Computed values

formula & symmetry & system & theory & remark & result & measured \\
\hline
Er$_{3}$NdS$_{6}$ & No. 11 & interstitial H atom, in the growth environment that most promotes this defect & r²SCAN with HSE06 band edges & - & ΔH$_{f}$ (E$_{F}$ = E$_{VBM}$ + E$_{g}$/2) 1.11 eV & - \\
Cl$_{4}$KNa$_{3}$ & No. 65 & - & HSE06 & - & theoretical E$_{g}$^dir 6.44 eV; theoretical band gap including spin-orbit coupling 6.40 eV & - \\
(100)-oriented InK$_{5}$Se$_{4}$ surface & No. 11 & - & r²SCAN+rVV10 & - & specific surface energy 0.34 J/m² & - \\
Cu3(SeO3)2Cl2 & C2/m & - & r²SCAN+rVV10 & - & volume per atom 15.0 Å³ per atom & volume = 15.19 Å³/atom (292 K, diffraction) \\
CdGa$_{2}$Se$_{2}$Te$_{2}$ & No. 5 & - & r²SCAN+rVV10 shifted to the HSE06 gap & - & theoretical absorption threshold measured from the band-gap energy 0.20 eV; direct absorption onset at α = 10 μm⁻¹ 2.88 eV; direct optical absorption coefficient α at λ = 589 nm 0.74 per μm; ideal solar cell efficiency for a 0.5 μm thick absorber with direct absorption only 18.8 % & - \\
AlAm$_{2}$H$_{7}$ & No. 15 & - & r²SCAN & - & average atomic basin volume of americium from Bader analysis 21.5 Å^3; average atomic basin volume of aluminum from Bader analysis 4.4 Å^3; average atomic basin volume of hydrogen from Bader analysis 8.5 Å^3 & - \\
F$_{12}$NaRh$_{3}$Tl$_{2}$ & No. 166 & - & r²SCAN & - & E(VB) − E(VB−1) 0.00 eV & - \\
RbCr5O8 & C2/m & - & r²SCAN+U & - & splitting between the top valence band and the next same-spin band 0.09 eV & - \\
Ga$_{2}$O$_{6}$Sr$_{3}$ & No. 139 & n-type carriers & r²SCAN+SOC & - & Seebeck coefficient at 900 K and a carrier concentration of 1e+18 cm⁻³ -539 μV/K; Seebeck coefficient at 900 K and a carrier concentration of 1e+19 cm⁻³ -343 μV/K; Seebeck coefficient at 900 K and a carrier concentration of 1e+20 cm⁻³ -162 μV/K & - \\
GeO2 & - & V migration by the interstitial mechanism, α-quartz, charge +2, unpaired electrons: 3 & RPA+ on r²SCAN's orbitals & this method missed its lab check & E$_{m}$ along [0 0 1] 0.27 eV & - \\
AuGaSi & No. 12 & - & r²SCAN & - & ρλ figure of merit along the worst transport axis 21.3 ×10⁻¹⁶ Ω m² & - \\
AgCa$_{4}$CuN$_{2}$ & No. 38 & - & r²SCAN & - & enthalpy of formation -0.63 eV/atom & - \\
Ba2GaNbO6 & Fm-3m & Nb on Ga's site & HSE06 & - & ε(+2/+1) − E$_{v}$ 3.69 eV; E$_{c}$ − ε(+2/+1) 1.12 eV; ε(+1/0) − E$_{v}$ 3.90 eV; E$_{c}$ − ε(+1/0) 0.91 eV; ε(0/-1) − E$_{v}$ 3.98 eV; E$_{c}$ − ε(0/-1) 0.83 eV & - \\
BaV3NS4 & P21 & - & r²SCAN & - & max. atomic moment 1.45 μ_B; saturation magnetic polarisation J$_{s}$ 0.00 T; energy of the lowest non-ferromagnetic order relative to the ferromagnetic state -29 meV per magnetic atom & - \\
Ca$_{2}$Ge$_{4}$Ir$_{3}$Ni & No. 115 & - & r²SCAN & - & theoretical energy gap 0.00 eV & - \\
InAs(110)/cubic CdS(110) heterostructure & - & - & HSE06 & - & band offset VBM(film) − VBM(substrate) 1.40 eV & - \\
CeInZn & No. 194 & - & r²SCAN & - & Ce 5d electron count per atom (filled states) 2.3; DOS-weighted average of E − E$_{F}$ over occupied Ce 5d states -1.83 eV; Ce 4f electron count per atom (filled states) 1.1; DOS-weighted average of E − E$_{F}$ over occupied Ce 4f states -0.37 eV; Zn 3d electron count per atom (filled states) 9.9; DOS-weighted average of E − E$_{F}$ over occupied Zn 3d states -7.27 eV & - \\
(110)-oriented GaGeLaO$_{5}$ surface & No. 2 & - & r²SCAN & - & specific surface energy 0.45 J/m² & - \\
CaPb4Se5 & R-3m & - & Boltzmann equation in r²SCAN+rVV10 & - & off-diagonal share of the lattice thermal conductivity at 300 K from r2SCAN Boltzmann transport 26.71 %; κ$_{L}$,max/κ$_{L}$,min at 300 K (r2SCAN, BTE) 1.03; 300 K lattice thermal conductivity (LTC) in the lowest-κ direction from r2SCAN Boltzmann transport calculations 1.08 W/(m K); average phonon broadening relative to mode frequency at 300 K from the BTE with the r2SCAN functional 6.22 %; directionally averaged lattice thermal conductivity κ$_{L}$ at 300 K from the r2SCAN phonon BTE 1.10 W/(m K) & - \\
CaAlSi & I41md & - & SevenNet-l3i5 (machine-learned potential) & - & bulk modulus K 57 GPa & - \\
AcMn2I8 & C2/m & - & r²SCAN+U+rVV10 & - & modulus of the Mn atomic spin moment with SO coupling 4.47 μ_B & - \\
Ag$_{2}$Mg$_{5}$ & No. 15 & - & r²SCAN & - & bandwidth of hyperbolic dispersion 0.00 eV; mean ε2 over 800–2500 nm (interband only, no Drude term) 40 & - \\
AuNdSn & No. 194 & - & r²SCAN & - & ⟨q$_{Bader}$⟩(Nd) 1.61 e; ⟨q$_{Bader}$⟩(Au) -1.19 e; ⟨q$_{Bader}$⟩(Sn) -0.42 e & - \\
Y$_{2}$BiO$_{2}$(001) contact to Cs$_{2}$Se$_{3}$(010) & - & - & r²SCAN+rVV10 with HSE06 band edges & this method failed a lab check: a barrier's change between two metals on one substrate & E$_{c}$ − E$_{F}$ at the interface 0.87 eV; E$_{F}$ − E$_{v}$ at the interface 0.77 eV & - \\